[r2SCAN+U] Co2 Mg5 O8 (space group Immm): compression modulus = 156 GPa
[PET-OMat-S (machine-learned potential)] Sc3CoIn2 (space group P4/mmm): compression modulus = 79 GPa
[DFT (r2SCAN)] ScO2 (space group C2/m): compression modulus = 191 GPa
[r2SCAN+rVV10] ordered CdTe0.25Se0.5S0.25 (space group I-42m): compression modulus = 53 GPa
[DFT (r2SCAN)] O7 Os1 Tb3 (space group Cmcm): compression modulus = 157 GPa
[DFT (r2SCAN)] Co2Rh2Ir3 (space group C2/m): compression modulus = 287 GPa
[PET-OMat-S (machine-learned potential)] Cu1 Ga1 Ti4 Zn6 (space group P2/c), (2,2) superlattice: compression modulus = 102 GPa
[PET-OMat-S (machine-learned potential)] Cl1 I3 Na2 Sn1 (space group Amm2): compression modulus = 11 GPa
[DFT (r2SCAN)] spinel CuInSnS4 (space group Imma): compression modulus = 78 GPa
[r2SCAN+rVV10] Ag1 Te4 Y5 (space group I4/m): compression modulus = 64 GPa
[r2SCAN+U] Fe1 Ga2 O6 V1 (space group C2/c): compression modulus = 171 GPa
[DFT (r2SCAN)] VMoO5 (space group Pnma): compression modulus = 55 GPa
[PET-OMat-S (machine-learned potential)] Sr4AuCu3 (space group Pmm2): compression modulus = 30 GPa
[MACE-MPA-0 (machine-learned potential)] C2 Ca1 Rh2 (space group Fddd): compression modulus = 139 GPa
[DFT (r2SCAN)] Ga1 La1 Mg1 (space group P-62m): compression modulus = 53 GPa
[r2SCAN+U] Ti3Ru2Ir3Si2O20 (space group Cmm2): compression modulus = 273 GPa
[r2SCAN+rVV10] C9H10N3O9Sm (space group P-1): compression modulus = 24 GPa
[DFT (PBEsol)] C2 Hf4 In1 Li1 (space group P-6m2): compression modulus = 89 GPa
[DFT (r2SCAN)] Pd1 Te2 (space group Pa-3): compression modulus = 76 GPa; vs experiment: Pd1 Te2 (trigonal CdI2 type, P-3m1): bulk modulus 102 GPa (high-pressure X-ray diffraction)
[r2SCAN+rVV10] La6GeP2Se3 (space group C2/m): compression modulus = 73 GPa
[DFT (r2SCAN)] La2 Pd3 Sc1 Sn4 (space group P-4m2): compression modulus = 89 GPa
[DFT (r2SCAN)] Ba3PbMgUO9 (space group P4/nmm): compression modulus = 117 GPa
[r2SCAN+rVV10] Ca1 Sc2 Te4 (space group C2/m): compression modulus = 35 GPa
[SevenNet-0 (machine-learned potential)] VZr2 (space group P6/mmm): compression modulus = 104 GPa
[DFT (r2SCAN)] Al2 La2 Pd3 (space group Cmcm): compression modulus = 88 GPa
[DFT (r2SCAN)] In2 N3 Ti5 (space group R-3m): compression modulus = 166 GPa
[DFT (r2SCAN)] Ca2 Ir1 N2 Ni1 (space group P42/mnm): compression modulus = 122 GPa
[MACE-MPA-0 (machine-learned potential)] Ni3S (space group C2/m): compression modulus = 135 GPa
[DFT (r2SCAN)] Ca1 In4 Sc2 (space group I4/mmm): compression modulus = 59 GPa
[DFT (PBEsol)] Zn3CdO4 (space group Pm-3m): compression modulus = 172 GPa
[r2SCAN+rVV10] B2 Ca1 Ir2 (space group Fddd): compression modulus = 192 GPa
[DFT (r2SCAN)] Ni6 W1 Zn1 (space group P4/mmm): compression modulus = 228 GPa